{"formula": "ordered Si0.5Ge0.25Sn0.25", "sg": "P-4m2, #115", "case": "-1.5% (001) biaxial strain", "xc": "GGA-PBE", "atomic volume [Å3/atom]": 24.4}
{"formula": "rock-salt MgS", "case": "+2% biaxial (001) strain at constant perpendicular cell length", "xc": "GGA-PBEsol", "calculated lowest direct bandgap [eV]": 3.371}
{"formula": "NaSbSe2", "sg": "C2/c", "xc": "r2SCAN+rVV10", "formation energy per atom [eV atom⁻¹]": -0.75}
{"formula": "B2 PdCu", "sg": "Pm-3m", "case": "-2% uniaxial strain along [110]", "xc": "MEAM (force field)", "softest optical mode frequency at q = 0 (negative if unstable) [cm⁻¹]": 169.0}
{"formula": "BiMnRuO6", "sg": "P312", "xc": "r²SCAN", "volumetric mass density [g/cm^3]": 6.99, "energy relative to competing phases [meV per atom]": -50, "energy of cohesion [eV atom⁻¹]": 4.70}
{"formula": "TiSi3O8", "sg": "Cmmm, #65", "case": "-0.8% (100) biaxial strain", "xc": "r2SCANh", "calculated band-gap energy [eV]": 3.28}
{"formula": "LiNd", "sg": "Pm-3m, #221", "xc": "r²SCAN", "remark": "4f moments left out; the magnetic order is undecided", "max. atomic moment [Bohr magnetons]": 0.21, "volume magnetization μ_0M [T]": 0.10, "Fermi-level spin polarization magnitude [%]": 5, "energy advantage of parallel spin alignment over the best alternative arrangement [meV per magnetic atom]": 11.7}
{"formula": "PdGeTeO6", "sg": "P312, #149", "xc": "r²SCAN", "volumetric mass density [g/cm^3]": 6.50, "energy of cohesion [eV atom⁻¹]": 4.15}
{"formula": "ordered Ge1.5Si1.5N4", "sg": "Imm2, #44", "case": "gallium-on-germanium substitution (Ga_Ge) (6-fold site), substituted fraction x = 1/6", "xc": "vdW-DF-cx", "remark": "doubtful", "net spin magnetic moment per cell [Bohr magnetons]": 0.077, "maximum local spin moment [Bohr magnetons]": 0.011}
{"formula": "Rb2AgAlC6", "sg": "Pmm2, #25", "xc": "r²SCAN", "volumetric mass density [g/cm^3]": 2.86, "energy relative to competing phases [meV per atom]": 378, "energy of cohesion [eV atom⁻¹]": 5.06}
{"formula": "cubic CsSnI3", "sg": "Pm-3m", "xc": "HSE", "calculated band-gap energy [eV]": 0.49}
{"formula": "Na3Fe4O8", "sg": "C2/m", "xc": "r2SCAN+U", "remark": "the magnetic order is undecided", "max. atomic moment [Bohr magnetons]": 4.00, "volume magnetization μ_0M [T]": 0.76, "energy advantage of parallel spin alignment over the best alternative arrangement [meV per magnetic atom]": -23}
{"formula": "cubic NbC", "case": "at 6 GPa", "xc": "r²SCAN", "DOS within ~0.2 eV of E_F [states/eV per atom]": 0.338, "average v_F [10⁵ m/s]": 8.728}
{"formula": "MgSnO2", "sg": "P4mm, #99", "xc": "PBE+D3(BJ)", "formation energy per atom [eV atom⁻¹]": -1.78}
{"formula": "ordered In0.5Ga0.5N", "sg": "P3m1, #156", "xc": "LDA", "formation energy per atom [eV atom⁻¹]": -0.43}
{"formula": "fcc Re", "xc": "EAM (force field)", "atomic volume [Å3/atom]": 14.8, "lab value": "Re (P63/mmc): volume = 14.71 Å³/atom (diffraction)"}
{"formula": "CaSnP2", "sg": "P3m1", "xc": "r²SCAN", "atomic volume [Å3/atom]": 26.1}
{"formula": "anatase TiO2(100) slab", "case": "7.6-Å-thick slab", "xc": "HSE", "CBM depth below vacuum [eV]": 4.34, "lab value": "TiO2 (anatase, I41/amd): surface electron affinity = 4.1 eV (conduction band minimum relative to vacuum)"}
{"formula": "Ba3B2S6", "sg": "R-3c, #167", "xc": "r2SCAN+rVV10", "atomic volume [Å3/atom]": 26.1}
{"formula": "CaYSi4", "sg": "I-4m2, #119", "xc": "r²SCAN", "calculated band-gap energy [eV]": 0.00}
{"formula": "TiAl2", "case": "(010) film, about 12 Å thick, with Ir for the outermost Al", "xc": "GGA-PBE", "calculated band-gap energy [eV]": 0.00}
{"formula": "CdSeO3", "sg": "Pnma, #62", "xc": "r²SCAN", "isotopically pure average lattice thermal conductivity at room temperature (r2SCAN, BTE) [W/m-K]": 3.87, "four-phonon (4ph) share of scattering among the phonons responsible for heat transport at room temperature from the Peierls–Boltzmann equation in r2SCAN [%]": 7}
{"formula": "ScTiCo4", "sg": "F-43m, #216", "case": "neutral cobalt vacancy (V_Co), relative to the pure elements, supercell of 24 atoms", "xc": "GGA-PBE", "remark": "doubtful", "defect formation energy [eV]": 1.90}
{"formula": "Ca4MnO5", "sg": "R-3m", "xc": "HSE", "magnetic moment [μB/atom]": 0.00}